{"formula": "alluaudite-type AgMn3(H2AsO4)(AsO4)2", "xc": "r2SCAN+U", "mean electron effective mass [electron masses]": 0.41}
{"formula": "Ta6VW5", "sg": "Immm", "xc": "r2SCAN meta-GGA", "mean Bader charge (Ta) [e]": 0.60, "mean Bader charge (V) [e]": 0.55, "mean Bader charge (W) [e]": -0.83}
{"formula": "monoclinic K3SbBr6", "sg": "#14", "xc": "r2SCAN+rVV10", "electron density of states mass [m_e]": 2.3, "effective density of conduction states at 300 K [per cm³]": 8.6e+19, "distance to the next conduction band [eV]": 0.00, "hole mass [m_e]": 5.2, "hole density of states mass [m_e]": 5.8, "effective density of valence states at 300 K [per cm³]": 3.5e+20}
{"formula": "triclinic Zn3HgW2O8", "sg": "#1", "case": "-2.4% uniaxial strain along [001]", "xc": "r2SCAN meta-GGA", "remark": "without LO-TO splitting", "highest zone-center phonon frequency [cm⁻¹]": 916}
{"formula": "Mg2In3VS8", "sg": "R-3m", "xc": "r2SCAN meta-GGA", "electrons per atom (filled shells, In 5s)": 0.9, "band centre from the valence band top (filled shells, In 5s) [eV]": -6.34, "electrons per atom (filled shells, In 5p)": 1.6, "electrons per atom (filled shells, V 3d)": 3.5, "band centre from the valence band top (filled shells, V 3d) [eV]": -1.54, "electrons per atom (filled shells, S 3p)": 4.9}
{"formula": "Cd0.743Zn0.257Se", "sg": "#216", "case": "random substitutional alloy", "xc": "r2SCAN+rVV10", "mixing energy [meV/atom]": 8.2, "interaction parameter [eV per shared site]": 0.085, "density [g/cm³]": 5.57, "volume above Vegard's law [%]": -0.2}
{"formula": "tetragonal Rb4IBr3", "sg": "#139", "xc": "r2SCAN+rVV10", "electron density of states mass [m_e]": 0.37, "effective density of conduction states at 300 K [per cm³]": 5.7e+18, "distance to the next conduction band [eV]": 0.92, "hole mass [m_e]": 2.8, "hole density of states mass [m_e]": 7.7, "effective density of valence states at 300 K [per cm³]": 5.3e+20}
{"formula": "monoclinic SbTeI", "sg": "#12", "xc": "r2SCAN+rVV10", "formation energy [eV per atom]": -0.3, "measured": "formation enthalpy -55.9 kJ/mol, or -0.193 eV per atom (at 298 K, by electromotive force measurements)"}
{"formula": "orthorhombic FeCo6Rh", "sg": "#38", "xc": "r2SCAN meta-GGA", "nearest neighbours (Co–Co) [Å]": 2.48, "nearest neighbours (Fe–Co) [Å]": 2.48, "nearest neighbours (Co–Rh) [Å]": 2.52}
{"formula": "Au contact on F-terminated diamond (111)", "xc": "r2SCAN meta-GGA", "interface energy [J/m²]": -4.80}
{"formula": "monoclinic CeMo2SbO9", "sg": "#15", "xc": "HSE06 hybrid DFT", "theoretical least direct gap [eV]": 2.75}
{"formula": "Sc2Ge2Te5", "sg": "Cm", "xc": "r2SCAN+rVV10", "net magnetic moment [μB per atom]": 0.0}
{"formula": "triclinic CuTiF6", "sg": "#2", "xc": "r2SCAN+U", "shear modulus [GPa]": 17.6, "Young's modulus [GPa]": 42.1}
{"formula": "defect chalcopyrite HgGa2S4", "sg": "I-4", "xc": "r2SCAN+rVV10", "formation energy [eV per atom]": -0.7}
{"formula": "orthorhombic Nb3Co3Pt2", "sg": "#25", "xc": "MACE-MPA-0 (machine-learned potential)", "formation energy [eV per atom]": -0.2}
{"formula": "trigonal LaSc2NC2", "sg": "#164", "xc": "DFT (PBEsol)", "lattice constant a [Å]": 3.359, "lattice constant c [Å]": 8.619, "density [g/cm³]": 5.261, "mean distance to the nearest neighbour [Å]": 2.370}
{"formula": "monoclinic La2YIn3S6", "sg": "#12", "case": "+0.75% biaxial strain in the (010) plane", "xc": "PET-OMat-S (machine-learned potential)", "energy relative to the unstrained cell [meV/atom]": 0.788, "mean in-plane stress, positive in tension [GPa]": 0.589}
{"formula": "Ca3MnN3", "sg": "Cmcm", "case": "at 600 K", "xc": "r2SCAN meta-GGA", "lattice thermal conductivity within one 100 nm grain (a) [W/(m K)]": 2.6, "lattice thermal conductivity within one 100 nm grain (b) [W/(m K)]": 2.9, "lattice thermal conductivity within one 100 nm grain (c) [W/(m K)]": 3.5}
{"formula": "khatyrkite (Al2Cu)", "case": "-1.5% uniaxial strain along [100]", "xc": "EAM (force field)", "volume [Å³ per atom]": 15, "measured": "unstrained Al2Cu (I4/mcm): volume 14.96 Å³/atom (diffraction)"}
{"formula": "BiTeI", "sg": "P3m1", "case": "at 300 K", "xc": "r2SCAN+rVV10", "cubic forces at classical thermal displacements percent of harmonic": 20, "four phonon percent of heat carrying phonons scattering": 11, "tunnelling percent of conductivity": 1}
{"formula": "cubic Y2Pd6P", "sg": "#225", "xc": "r2SCAN meta-GGA", "plasma frequency [eV]": 3.65, "rms Fermi velocity [×10⁵ m/s]": 4.86, "resistivity times mean free path [×10⁻¹⁶ Ω m²]": 20.5}
{"formula": "P4/mmm BaNb7O9(001) on Im-3 IrP3(100)", "xc": "r2SCAN+rVV10", "shortest distance across [Å]": 2.49, "interface dipole [eV]": -2.65}
{"formula": "rhombohedral BaZn(SeO4)2", "sg": "#148", "case": "hole-type charge carriers", "xc": "HSE06 with spin–orbit coupling", "Seebeck coefficient at 300 K (doping 1e+18 per cm³) [μV/K]": 756, "Seebeck coefficient at 300 K (doping 1e+19 per cm³) [μV/K]": 558, "Seebeck coefficient at 300 K (doping 1e+20 per cm³) [μV/K]": 366, "Seebeck coefficient at 300 K (doping 1e+21 per cm³) [μV/K]": 194}
{"formula": "tetragonal Ba4In2Te2Se5", "sg": "#127", "case": "Sn(In) defect", "xc": "HSE06 hybrid DFT", "transition level above valence band (+1/0) [eV]": 1.54, "transition level below conduction band (+1/0) [eV]": 1.13, "transition level above valence band (0/-1) [eV]": 1.69, "transition level below conduction band (0/-1) [eV]": 0.98}